ordered InP0.5As0.25Sb0.25 in #82 | r²SCAN | average volume per atom 28.6 A^3/atom
LiAuI6 (lithium gold iodide) in #2 | r²SCAN+rVV10 | effective hole mass for density of states calculations 3.4 m₀ | N_V (300 K) 1.6e+20 cm^-3 | E(VB) − E(VB−1) 0.02 eV
OsBr2Cl6 in #14 | r²SCAN+rVV10 | electron band mass 5.90 m₀
Ca-Mg-Pd compound CaMg4Pd5 in #123 | r²SCAN | partial DOS of Ca 3d states at E_F per eV and Ca atom 0.37 | partial DOS of Pd 4d states at E_F per eV and Pd atom 0.17
Co-In compound CoIn2 in #70 | GGA-PBEsol | average volume per atom 17.7 A^3/atom [experiment: volume 18.46 Å³/atom (diffraction)]
Mg2Ag5Ga in Pbam | r²SCAN | bare intraband plasma frequency ħω_p 7.36 eV | minimum unscreened plasma energy over polarizations 7.23 eV | lowest plasmon energy 8.52 eV | plasmonic quality factor −ε_1/ε_2 at 633 nm 1.2 | solar absorptance α_s (opaque) 19 % | visible transmittance T_vis at a film thickness of 10 nm 27 %
Bi4Ti3O12 (bismuth titanium oxide) in #9, conduction electrons | r²SCAN + SOC | S at carrier concentration 1e+18 cm⁻³ and T = 600 K -572 μV/K | S at carrier concentration 1e+19 cm⁻³ and T = 600 K -374 μV/K | S at carrier concentration 1e+20 cm⁻³ and T = 600 K -183 μV/K | S at carrier concentration 1e+21 cm⁻³ and T = 600 K -70 μV/K
Ca4FeO5 in C2/m, at 300 K | r²SCAN+U | 50% quantile of the κ_L-weighted phonon frequency distribution for a 100 nm grain size 117 cm-1 | 90% quantile of the κ_L-weighted phonon frequency distribution for a 100 nm grain size 328 cm-1
FrGa(SO4)2 in P-3 | r²SCAN | nearest-neighbour S–O distance 1.45 angstrom | nearest-neighbour Ga–O distance 1.96 angstrom | nearest-neighbour Fr–O distance 3.15 angstrom
La2MgNbO6 in P21/c, interstitial N | r²SCAN (remark: with one O atom pushed out of its site) | ΔV on adding one N atom 6.1 Å³
C8H18N4O3 in #15 | r²SCAN+rVV10 | hull distance 242 meV per atom | cohesive energy 4.21 eV/atom | density 1.49 g/cm3
BaSb2B2O7 in #155, antisite Sb on the Ba sublattice (Sb(Ba)) | r²SCAN with HSE06 band edges (remark: further charges may be stable) | FWHM at room temperature of the luminescence from hole capture by a centre of charge 0 0.70 eV